Compound; Space group; Case; Functional; Result; experiment
WYB4; No. 65; -; DFT-PBE; "density 8.22 g/cc; energy relative to competing phases 7 meV atom⁻¹; E_coh per atom 6.85 eV per atom; electronic DOS g(EF) 0.07 per eV per atom"; -
AlB2N2P; No. 156; -; PET-OMat-S (machine-learned potential); formation energy per atom -0.63 eV per atom; -
C15 Fe2Zr; -; -; DFT (r2SCAN); cell volume per atom 14.9 Å^3/atom; volume = 14.83 Å³/atom (diffraction)
CsAu; Pm-3m; -; PBEsol+D3; directional harmonic mean hole mass ⟨1/mh*⟩⁻¹ 0.116 m₀; -
PtCaGe; No. 198; -; DFT-PBEsol; resistivity of a square wire of width 8 nm at 300 K 72.9 μΩ·cm; -
Pt2PdNiO6; No. 65; -; r2SCAN+U; "largest atomic magnetic moment 1.73 Bohr magnetons; magnetic polarization J 0.00 T; magnetic energy difference ΔE = E_other − EFM (lowest-energy other order) -4 meV per magnetic atom"; -
ZnCs2F4; No. 139; -; DFT (r2SCAN); net magnetization 0.00 Bohr magnetons per atom; -
Mg2CaN2; No. 164; (0001) in-plane biaxial strain of -2.4%; DFT-PBEsol; cell volume per atom 12.6 Å^3/atom; -
Ba3ZnCd2; P-3m1; -; PET-OMAD-S (machine-learned potential); formation energy per atom -0.22 eV per atom; -
Y2Mn2O7; Fd-3m; -; DFT-PBEsol; "lattice parameter along the a axis 9.855 angstrom; density 5.548 g/cc; average nearest-neighbor distance 1.967 angstrom"; a = 9.913 Å
K4Zn4BiP3; Cm; -; r2SCAN+rVV10; formation energy per atom -0.49 eV per atom; -
YbAuIn2; Cmcm; -; DFT-PBE; formation energy per atom -0.51 eV per atom; -
BaCO3·H2O; No. 11; -; r2SCAN+rVV10; formation energy per atom -1.92 eV per atom; -
TiMgN2; No. 166; -; hybrid DFT (HSE06); theoretical smallest direct band-gap energy Eg,dir 2.56 eV; -
AlY2Si3; No. 187; -; DFT (r2SCAN); formation energy per atom -0.59 eV per atom; -
GaGeSe; R-3m; -; r2SCAN+rVV10; "theoretical Kane energy parameter of the lowest vertical band-to-band transition 2.96 eV; theoretical absorption onset relative to the band gap 0.24 eV"; -